DFT results

Compound  Symmetry  Case  expt.  Functional  Remark  Result
TiTaCu2  Pmmm, #47  -  -  DFT-PBEsol  -  compression modulus 167 GPa
SrNi3O6  C2/m  double counting: following, kelvin: 600  -  PBEsol+DMFT at 600 K, paramagnetic  -  paramagnetic DMFT band gap 0.8 eV; largest long-lived local moment along one axis in paramagnetic DMFT 1.8 μ_B; maximum DMFT instantaneous local moment √⟨m_z²⟩ 1.84 μ_B
NaNCO  R3m  at 4 GPa  NaNCO (F5_1 type, R3m) at ambient pressure: density 1.937 g/cm³; NaNCO (R3m) at ambient pressure: a = 3.576, c = 15.1 Å  DFT-r2SCAN  -  length of lattice vector a 3.378 Å; c-axis length 15.02 Å; mass density 2.182 g/cm³; average nearest-neighbor distance 1.482 Å; smallest first-neighbour distance of nitrogen 1.181 Å; first-shell N bond distance (max.) 1.181 Å
SrAuSb  P-6m2, #187  -  -  DFT-PBE  -  mass density 7.67 g/cm³; energy above the lowest-energy combination of other phases 34 meV atom⁻¹; cohesive energy 3.31 eV/atom; DOS at the Fermi level 0.25 per eV per atom
perovskite Ti3AlC  -  -  -  PET-OMat-S (machine-learned potential)  -  lowest optical-branch frequency at the BZ center (negative for an imaginary mode) 225.9 1/cm
ScHfF7  Cmmm, #65  -  -  DFT-r2SCAN  -  atomic volume 14 Å³/atom
CaBiO2Br  I4mm, #107  -  -  DFT-r2SCAN  without LO-TO splitting  top zone-centre optical mode 468 1/cm
LaH(CN2)  P21/m  -  -  PBEsol, on the structure from r2SCAN+rVV10, of the electrons alone  -  refractive index n (PBEsol) 2.286; PBEsol birefringence 0.622
cubic Rb2KInF6  -  -  volume 18.78 Å³/atom (298 K, diffraction)  DFT-r2SCAN  -  atomic volume 19 Å³/atom
zinc selenide  -  +3% biaxial strain in the (110) plane  unstrained ZnSe (F-43m): shear modulus 29.1 GPa, Young's modulus 71 GPa (polycrystal); unstrained ZnSe (sphalerite, F-43m): Poisson's ratio 0.28 (CVD material)  DFT-PBEsol  -  Voigt–Reuss–Hill shear modulus 28.29 GPa; polycrystalline Young's modulus (Hill) 72.35 GPa; E_strain 13.52 meV atom⁻¹; average in-plane normal stress (+ tensile, − compressive) 3.439 GPa; ν_VRH 0.279
Tl4V2O7·2H2O  P-1, #2  -  -  r2SCAN+rVV10  -  magnetization M 0.0 μ_B/atom
gahnite (zinc aluminate)  -  at 6 GPa  -  HSE06@PBE  -  computed minimum direct energy gap 6.201 eV